| composition | volume of the unit cell [Å³], measured |
|---|---|
| Cs2ThCl6 (P-3m1, Z = 1, diffraction) | 303.1 |
| LaTe (Fm-3m, Z = 4, diffraction) | 263.3 |
| Mg3Sb2 (P-3m1, 5 atoms per cell, 300 K, synchrotron powder XRD) | 130.4 |
| Tm2O3 (C-type (cubic Mn2O3 type), Ia-3, 80 atoms per cell) | 1143 |
| CsBr (CsCl type, Pm-3m, 2 atoms per cell) | 79.29 |
| CsPrMo2O8 (Pccm, Z = 2, diffraction) | 405.9 |
| K3GaF6 (Fm-3m, 40 atoms per cell, diffraction) | 650.6 |
| NH5PbC6O7S (P-1, 42 atoms per cell, 295 K, diffraction) | 478.1 |